Computed values

| Crystal | Space group | Case | lab value | Functional | Volume [Å3/atom] |
|---|---|---|---|---|---|
| YRu3AlSn | P63/mmc | +3.6% biaxial strain in the (0001) plane | - | DFT-r2SCAN | 19.0 |
| niobium phosphide (Nb2P) | Pnma | - | Nb2P (Pmma): volume = 15.89 Å³/atom (diffraction) | DFT-r2SCAN | 15.8 |